Simulation summary

1. Rb7LiO4 (rubidium lithium oxide) (P-43m, cubic): MGGAC electron effective mass 0.43 mₑ
2. C14H13IN2O5 (Cc, monoclinic): r2SCAN bandgap (r2SCAN, SOC not included) 3.20 eV
3. C2H7N3O3 (Pna21, orthorhombic): r2SCAN+rVV10 electron effective mass 7.60 mₑ
4. ThSi2-type yttrium disilicide: r2SCAN ε2 at 0.5 eV excluding the intraband (Drude) term 78, ε2 at 0.75 eV excluding the intraband (Drude) term 68, ε2 at 1 eV excluding the intraband (Drude) term 52, ε2 at 1.25 eV excluding the intraband (Drude) term 39, ε2 at 1.5 eV excluding the intraband (Drude) term 29, ε2 at 2 eV excluding the intraband (Drude) term 20
5. Zn5Te4S (Imm2), (100) surface, ending in Zn5Te4S over Zn5Te4S, from the bulk band edges: r2SCAN+rVV10 surface ionisation energy 5.3 eV
6. NiV5S8 (nickel vanadium sulfide) (F-43m, cubic): r2SCAN cohesive energy 4.78 eV/atom
7. Zr5Pb3 intermetallic (P63/mcm, hexagonal): HSE06 formation energy -0.4 eV/atom; vs experiment: formation enthalpy = -404.8 kJ/mol (high-temperature direct synthesis calorimetry)
8. TaTiW4 intermetallic (C2/m, monoclinic): N12 density of states within about 0.2 eV of the Fermi energy 0.689 states/eV per atom
9. Ti3Ga2Al3 (Pmmm): r2SCAN elastic stiffness constant C44 102 GPa, elastic stiffness constant C55 84.4 GPa, elastic stiffness constant C66 106 GPa
10. Ta6C5 (tantalum carbide) (C2/m, monoclinic): r2SCAN modulus of elasticity in shear 182 GPa, elastic modulus (E) 451 GPa, Poisson's ratio 0.24, mass per unit volume 14.5 g/cm3, bulk modulus under hydrostatic loading 286 GPa, universal elastic anisotropy index 0.19
11. La3Ni2Sn2 intermetallic (Immm, orthorhombic): r2SCAN mean La Bader volume 25.3 Å³, mean Ni Bader volume 20.6 Å³, mean Sn Bader volume 35.5 Å³
12. Al11O15N (P1, triclinic), p-type carriers: r2SCAN with spin–orbit coupling (S²σ/τ)_max at room temperature 12 ×10¹⁰ W/(m K² s), (S²σ/τ)_max at T = 600 K 15 ×10¹⁰ W/(m K² s), (S²σ/τ)_max at T = 900 K 17 ×10¹⁰ W/(m K² s)